BaLaNi<sub>2</sub>As<sub>2</sub> (P-3m1, #164) by r2SCAN => volume 22.2 Å³/atom
RbNaCoI<sub>4</sub> (P2<sub>1</sub>/m, #11) by r2SCAN+U+rVV10 => volume 38.8 Å³/atom
FeSbS (Pmn2<sub>1</sub>, #31) by PBEsol => volume 16.3 Å³/atom [observed: FeSbS (P21/c): volume = 16.63 Å³/atom (diffraction)]
Nd<sub>3</sub>Ti<sub>3</sub>O<sub>8</sub>Se<sub>2</sub> (P2<sub>1</sub>/m, #11) by r2SCAN+U => volume 15.4 Å³/atom
TlBi(SO<sub>4</sub>)<sub>2</sub> (R-3, #148) by r2SCAN => volume 15.5 Å³/atom [observed: TlBi(SO4)2 (P-1): volume = 14.17 Å³/atom (diffraction)]
In<sub>2</sub>GaAlN<sub>4</sub> (Pm, #6) by GFN1-xTB (tight binding) => volume 14.9 Å³/atom
WCo<sub>3</sub> (P-6m2, #187) by rVV10 => volume 12.6 Å³/atom [observed: WCo3 (P63/mmc): volume = 11.69 Å³/atom (diffraction)]
C22H36MnN6O12 (P-1) by r2SCAN+rVV10 => volume 8.5 Å³/atom
CsCuF4 (P4/mmm) by LDA => volume 14.7 Å³/atom
CrRh6Cu (P4/mmm) by r2SCAN => volume 13.4 Å³/atom
NaHS (P2<sub>1</sub>/m, #11) by PBEsol => volume 16.6 Å³/atom
Ba<sub>2</sub>SrSnTe<sub>4</sub> (Amm2, #38) by r2SCAN => volume 40.5 Å³/atom